{"compound": "Cs4SrSn3Se9 (cesium strontium tin selenide)", "space_group": "R3", "method": "r²SCAN+rVV10", "cell volume per atom [A^3/atom]": 34.9, "measured": "volume 34.71 Å³/atom (293 K, diffraction)"}
{"compound": "C8H7ClN2", "space_group": "C2/c", "method": "HSE06 hybrid DFT", "calculated band gap [eV]": 4.30}
{"compound": "Fe2CoNiSr4O12", "space_group": "Cm", "method": "HSE06 hybrid DFT", "calculated energy gap for one spin direction [eV]": 2.09}
{"compound": "Pa-3 CoS2(100) on P41212 MgAs4(101)", "method": "r²SCAN+rVV10", "remark": "this method failed a lab check: work of separation", "W_sep [J/m^2]": 0.52}
{"compound": "Y-Zn-In compound Y5Zn4In", "space_group": "P4/mmm", "method": "r2SCAN meta-GGA", "cell volume per atom [A^3/atom]": 23.4}
{"compound": "Zr2Sc2Se5S", "space_group": "Pm", "method": "r2SCAN meta-GGA", "mass per unit volume [g/cm³]": 4.847, "mean distance to the closest neighbouring atom [Å]": 2.660, "unit cell dimension a [Å]": 6.553, "b lattice parameter [Å]": 6.402, "c-axis lattice parameter [Å]": 6.562, "cell angle beta (conventional cell) [deg]": 119.5}
{"compound": "BiSrBaSbO6", "space_group": "R3", "method": "r2SCAN meta-GGA", "n(Sb 5s) per atom summed over filled states": 0.7, "normalized first moment of the occupied Sb 5s projected density of states about the VBM [eV]": -8.28, "n(Sb 5p) per atom summed over filled states": 1.1, "normalized first moment of the occupied Sb 5p projected density of states about the VBM [eV]": -4.93, "n(O 2p) per atom summed over filled states": 5.2, "normalized first moment of the occupied O 2p projected density of states about the VBM [eV]": -2.66}
{"compound": "Cu-Zn-Al compound Cu6ZnAl5", "space_group": "Immm", "method": "r2SCAN meta-GGA", "unscreened Drude plasma frequency ħω_p [eV]": 6.73, "minimum unscreened ħω_p over polarizations [eV]": 6.53, "lowest volume plasmon energy Ep [eV]": 16.01, "−Re(ε)/Im(ε) at a wavelength of 633 nm": 0.33, "solar absorptance of an opaque sample [%]": 29, "visible light transmission (VLT) through a 10 nm film [%]": 11}